Simulation summary

trigonal C₆H₁₀O₃ in P3₂ was studied in r²SCAN+rVV10, where its carbon 2p occupation number per atom equals 2.7, its occupied C 2p band center relative to the valence band maximum equals -4.30 eV, its hydrogen 1s occupation number per atom equals 0.7, its occupied H 1s band center relative to the valence band maximum equals -4.90 eV, its oxygen 2p occupation number per atom equals 4.6 and its occupied O 2p band center relative to the valence band maximum equals -3.54 eV.
Within r²SCAN+D3(BJ), the neutral hydrogen vacancy (V_{H}) in portlandite (CaH₂O₂) (45-atom cell, chemical potentials of the pure elements) is found to have a ΔEf of 3.04 eV.
Within DFT (r2SCAN), the scandium-scandium pair (Sc_{Si}–Sc_{Si}) in 4H-SiC in P6₃mc is found to have an ε(0/−) − Ev of 0.28 eV and an ε(−/2−) − Ev of 0.64 eV.
Within r²SCAN+rVV10, orthorhombic K₂EuMgSb₂ in Pmc2₁ is found to have a modulus of the magnesium nuclear quadrupole coupling e²Qq/h of 3.45 MHz and a highest nuclear quadrupole resonance frequency of magnesium of 0.940 MHz.
The (010) facet of orthorhombic Ba₄MnTaO₈ in Cmmm (top layer Ba₂O₂, then MnTaO₄, from the bulk band edges) was studied in r²SCAN+U, where its surface ionization potential equals 2.25 eV.
Within r²SCAN+rVV10, orthorhombic PtSn(NH₃)₄Cl₆ in Cmce is found to have a calculated minimum direct energy gap of 2.29 eV and a calculated Eg (with SOC) of 2.01 eV.
Within r²SCAN with HSE06 band edges, K-site Tm in potassium metatitanate (K2TiO3) in Cmcm (growth conditions most conducive to defect formation) (remark: further charges may be stable) is found to have a formation energy E_f of the defect with charge +2 for a Fermi level at the top of the valence band of -6.30 eV, a formation energy E_f of the defect with charge +1 for a Fermi level at the top of the valence band of -1.95 eV and a formation energy E_f of the defect with charge 0 for a Fermi level at the top of the valence band of 2.83 eV.
The (010) facet of orthorhombic RbPrCdS₃ in Cmcm was studied in r²SCAN+rVV10 (remark: 4f levels left out), where its surface ionization potential equals 3.79 eV.
Migration of the lutetium vacancy in pyrochlore Lu₂Ti₂O₇ (ion charge: 3, path: the easiest) was studied in HSE06 on a learned potential's paths, where its migration barrier equals 2.04 eV.
Within DFT (PBEsol), InAl5Sb6 in Pm (-1% biaxial strain in the (001) plane) is found to have a calculated Eg of 0.92 eV.
The nitrogen-phosphorus pair (N_{O}–P_{Si}) in zircon-type HfSiO₄ was studied in DFT (r2SCAN) (remark: N_O–P_Si(+5) may not be converged), where its metastable ε(5+/4+) − Ev equals 0.66 eV.
tetragonal Ca₂RhPt₄Ge₃ in P-4m2 was studied in DFT (r2SCAN), where its reflectance at 450 nm equals 45 %, its reflectance at 550 nm equals 54 %, its reflectance at 633 nm equals 61 % and its reflectance at 650 nm equals 61 %.
trigonal YSc₂Te₃ in P-3m1 was studied in MACE-MPA-0 (machine-learned potential), where its atomic volume equals 26.9 Å³/atom.
monoclinic CaCuV₂O₇ in P2₁/c was studied in r²SCAN+U, where its atomic volume equals 13.3 Å³/atom. Experimentally, CaCuV2O7 (P2/c) has a volume of 13.67 Å³/atom (diffraction).
Within DFT (r2SCAN), monoclinic Au₆Sn₂Ge in C2/m is found to have a DOS(EF) of 0.35 per eV per atom.
triclinic Y₂S₆O₂₁ in P-1 was studied in r²SCAN + spin-orbit coupling, where its valence-band spin-splitting energy equals 0.00 meV, its valence-band spin-splitting strength αv equals 0.00 eV Å, its conduction band spin-splitting energy equals 0.00 meV and its SOC-induced spin-splitting parameter α (conduction band) equals 0.00 eV Å.